Computed values

Task: estimate the r²SCAN+rVV10 result for AuBi₂Te in No. 166.
Answer: unscreened plasma energy of free electrons 8.60 eV, least unscreened plasma energy over polarisations 8.07 eV, lowest plasmon 11.21 eV, plasmonic quality −ε1/ε2 at 633 nm 1.9, sunlight absorbed by an opaque piece 15 % and daylight through a 10 nm film 22 %

Task: estimate the r2SCAN result for Ba₂AgIn in No. 123.
Answer: unscreened plasma energy of free electrons 3.43 eV, least unscreened plasma energy over polarisations 2.17 eV, lowest plasmon 8.67 eV, plasmonic quality −ε1/ε2 at 633 nm 0.05, sunlight absorbed by an opaque piece 41 % and daylight through a 10 nm film 33 %

Task: estimate the r2SCAN result for YPdPtAg in Pmmm.
Answer: unscreened plasma energy of free electrons 3.60 eV, least unscreened plasma energy over polarisations 3.43 eV, lowest plasmon 11.96 eV, sunlight absorbed by an opaque piece 43 %, daylight through a 10 nm film 21 % and width of hyperbolic range 0.00 eV

Q: What does r²SCAN+rVV10 give for PdSeS in P3m1?
A: The unscreened plasma energy of free electrons is 3.61 eV, the least unscreened plasma energy over polarisations is 3.46 eV, the plasmonic quality −ε1/ε2 at 633 nm is 0.13, the sunlight absorbed by an opaque piece is 36 % and the daylight through a 10 nm film is 15 %.

Task: estimate the r2SCAN result for MnCo in No. 166.
Answer: unscreened plasma energy of free electrons 4.12 eV, least unscreened plasma energy over polarisations 1.89 eV, lowest plasmon 11.33 eV, plasmonic quality −ε1/ε2 at 633 nm 0.23, sunlight absorbed by an opaque piece 37 % and daylight through a 10 nm film 23 %

Task: estimate the r2SCAN result for GdPt2In in P63/mmc.
Answer: unscreened plasma energy of free electrons 4.80 eV, least unscreened plasma energy over polarisations 4.26 eV, lowest plasmon 12.44 eV, plasmonic quality −ε1/ε2 at 633 nm 0.28, sunlight absorbed by an opaque piece 40 % and daylight through a 10 nm film 37 %

Task: estimate the r2SCAN result for CaPdAgSn in No. 216.
Answer: unscreened plasma energy of free electrons 5.72 eV, lowest plasmon 12.08 eV, plasmonic quality −ε1/ε2 at 633 nm 0.11, sunlight absorbed by an opaque piece 38 %, daylight through a 10 nm film 27 % and mean interband ε2 from 800 to 2500 nm 12

Q: What does r2SCAN give for Ni₂Zn₃In in No. 191?
A: The unscreened plasma energy of free electrons is 6.20 eV, the least unscreened plasma energy over polarisations is 5.51 eV, the lowest plasmon is 12.50 eV, the sunlight absorbed by an opaque piece is 40 %, the daylight through a 10 nm film is 25 % and the width of hyperbolic range is 0.00 eV.

Q: What does r2SCAN give for Mg₃Rh₂Si in No. 227?
A: The unscreened plasma energy of free electrons is 2.63 eV, the lowest plasmon is 16.65 eV, the sunlight absorbed by an opaque piece is 43 %, the daylight through a 10 nm film is 23 % and the mean interband ε2 from 800 to 2500 nm is 31.

Task: estimate the r2SCAN result for NbV₄Sn in No. 216.
Answer: unscreened plasma energy of free electrons 3.41 eV, lowest plasmon 18.61 eV, plasmonic quality −ε1/ε2 at 633 nm 0.15, sunlight absorbed by an opaque piece 37 %, daylight through a 10 nm film 17 % and mean interband ε2 from 800 to 2500 nm 55

Q: What does r2SCAN give for BaPdGa in No. 57?
A: The unscreened plasma energy of free electrons is 2.92 eV, the least unscreened plasma energy over polarisations is 1.55 eV, the lowest plasmon is 10.26 eV, the plasmonic quality −ε1/ε2 at 633 nm is 0.27, the sunlight absorbed by an opaque piece is 44 % and the daylight through a 10 nm film is 29 %.

Q: What does r2SCAN give for HfMoZn₄ in No. 216?
A: The unscreened plasma energy of free electrons is 2.56 eV, the lowest plasmon is 15.98 eV, the sunlight absorbed by an opaque piece is 47 %, the daylight through a 10 nm film is 23 % and the mean interband ε2 from 800 to 2500 nm is 38.

Q: What does r2SCAN give for Ca₂ZnP in No. 38?
A: The unscreened plasma energy of free electrons is 2.64 eV, the least unscreened plasma energy over polarisations is 0.84 eV, the lowest plasmon is 13.45 eV, the sunlight absorbed by an opaque piece is 60 %, the daylight through a 10 nm film is 30 % and the width of hyperbolic range is 1.03 eV.

Q: What does r2SCAN give for covellite CuS in P63/mmc?
A: The unscreened plasma energy of free electrons is 3.42 eV, the least unscreened plasma energy over polarisations is 1.42 eV, the lowest plasmon is 1.77 eV, the width of clear window above plasmon is 0.54 eV, the sunlight absorbed by an opaque piece is 60 % and the daylight through a 10 nm film is 71 %.
When CuS (P63/mmc) is measured, the plasma energy is 4.02 eV (nanostructure, Drude fit).

Q: What does r2SCAN give for Y2Cu3Ga in Fmmm?
A: The unscreened plasma energy of free electrons is 4.25 eV, the least unscreened plasma energy over polarisations is 3.74 eV, the lowest plasmon is 12.98 eV, the plasmonic quality −ε1/ε2 at 633 nm is 1.4, the sunlight absorbed by an opaque piece is 30 % and the daylight through a 10 nm film is 47 %.

Q: What does r2SCAN give for Ti₃TaN in No. 221?
A: The unscreened plasma energy of free electrons is 4.38 eV, the lowest plasmon is 11.95 eV, the plasmonic quality −ε1/ε2 at 633 nm is 0.02, the sunlight absorbed by an opaque piece is 42 %, the daylight through a 10 nm film is 20 % and the mean interband ε2 from 800 to 2500 nm is 34.

Task: estimate the r2SCAN result for SrPd₃Cu₂ in No. 191.
Answer: unscreened plasma energy of free electrons 4.05 eV, least unscreened plasma energy over polarisations 3.75 eV, lowest plasmon 7.16 eV, plasmonic quality −ε1/ε2 at 633 nm 0.23, sunlight absorbed by an opaque piece 42 % and daylight through a 10 nm film 24 %

Task: estimate the r2SCAN result for Zr₆AuGa in No. 200.
Answer: unscreened plasma energy of free electrons 3.22 eV, lowest plasmon 16.03 eV, plasmonic quality −ε1/ε2 at 633 nm 0.68, sunlight absorbed by an opaque piece 33 %, daylight through a 10 nm film 21 % and mean interband ε2 from 800 to 2500 nm 60

Task: estimate the r2SCAN result for Pd2Pt2Sn in C2/m.
Answer: unscreened plasma energy of free electrons 5.56 eV, least unscreened plasma energy over polarisations 5.32 eV, lowest plasmon 21.32 eV, plasmonic quality −ε1/ε2 at 633 nm 0.38, sunlight absorbed by an opaque piece 35 % and daylight through a 10 nm film 25 %

Task: estimate the r2SCAN result for TaV₅C₄ in No. 12.
Answer: unscreened plasma energy of free electrons 2.74 eV, least unscreened plasma energy over polarisations 2.22 eV, lowest plasmon 23.53 eV, sunlight absorbed by an opaque piece 43 %, daylight through a 10 nm film 20 % and width of hyperbolic range 0.00 eV

Q: What does r2SCAN give for La₃RuAl₃Sn₂ in No. 189?
A: The unscreened plasma energy of free electrons is 2.41 eV, the lowest plasmon is 13.28 eV, the sunlight absorbed by an opaque piece is 50 %, the daylight through a 10 nm film is 20 %, the width of hyperbolic range is 0.00 eV and the mean interband ε2 from 800 to 2500 nm is 21.

Q: What does r2SCAN give for Ag3F4 in I4/mmm?
A: The unscreened plasma energy of free electrons is 2.40 eV, the lowest plasmon is 1.69 eV, the width of clear window above plasmon is 1.57 eV, the sunlight absorbed by an opaque piece is 64 %, the daylight through a 10 nm film is 98 % and the width of hyperbolic range is 0.00 eV.

Q: What does r2SCAN give for DyReB₄ in No. 55?
A: The unscreened plasma energy of free electrons is 2.57 eV, the least unscreened plasma energy over polarisations is 2.04 eV, the lowest plasmon is 21.77 eV, the sunlight absorbed by an opaque piece is 53 %, the daylight through a 10 nm film is 28 % and the width of hyperbolic range is 0.00 eV.

Task: estimate the r2SCAN result for YZnAl in No. 187.
Answer: unscreened plasma energy of free electrons 4.94 eV, least unscreened plasma energy over polarisations 4.64 eV, lowest plasmon 13.76 eV, interband onset 0.34 eV, plasmonic quality −ε1/ε2 at 633 nm 0.26 and sunlight absorbed by an opaque piece 45 %